Laboratory data

C3Cl5 (P21/c, 64 atoms per cell, 193 K, diffraction) | measured | cell volume 1330 Å³
KHgAs (P63/mmc, Z = 2, diffraction) | measured | cell volume 175 Å³
CoS2 (pyrite, Pa-3, 12 atoms per cell, powder XRD) | measured | cell volume 170 Å³
ZrCuHg2 (F-43m, Z = 4, diffraction) | measured | cell volume 337 Å³
CuTe (Pmmn, 4 atoms per cell, diffraction) | measured | cell volume 85 Å³
Ba2CoO2Cu2S2 (I4/mmm, Z = 2, 298 K, time-of-flight neutron powder diffraction) | measured | cell volume 312 Å³
SiC (R3m, hexagonal axes, 150 atoms per cell, diffraction) | measured | cell volume 1550 Å³
RuBr3 (P63/mcm, 8 atoms per cell, 293 K, diffraction) | measured | cell volume 214 Å³